r2SCAN+U run on VCsF₄ [P4/mmm, #123] finished: theoretical least direct gap = 1.89 eV
r2SCAN run on AgFe3Se5 [Cm] finished: magnetic moment = 0.0 μB/atom
r2SCAN run on PaSi₃ [Fm3̄m, #225], spin-unpolarized finished: formation energy = -0.3 eV/atom
PBEsol run on bct Sn [I4/mmm] finished: volume = 26 Å³/atom [observed: volume = 29.51 Å³/atom (diffraction)]
PBE run on GaP, (001) biaxial strain, ε = -1% finished: hole mass (harmonic mean over directions) = 0.216 m_e [observed: unstrained GaP (cubic, F-43m): hole mass = 0.6 m_e]
PET-OMAD-S (machine-learned potential) run on AgAl [P-3m1] (remark: without LO-TO splitting) finished: highest zone-center phonon = 321 cm-1
r2SCAN+rVV10 run on SrNa₄As₂ [R3̄m, #166] finished: volume = 25 Å³/atom
r2SCAN run on trigonal ZrLi₂F₆ finished: density = 3.69 g/cm³, energy above competing phases = -10 meV/atom, cohesive energy = 5.26 eV/atom
r2SCAN run on FeAs2P2 [C2221] finished: volume = 16 Å³/atom
r2SCAN run on Zr₃S₄ [Cmmm, #65] finished: volume = 20 Å³/atom
PBE run on NaHgSBr [Pmma] finished: density = 4.85 g/cm³, energy above competing phases = 31 meV/atom, cohesive energy = 2.26 eV/atom
r2SCAN+D4 run on Hg₂AsCl [Pmma, #51] finished: magnetic moment = 0.0 μB/atom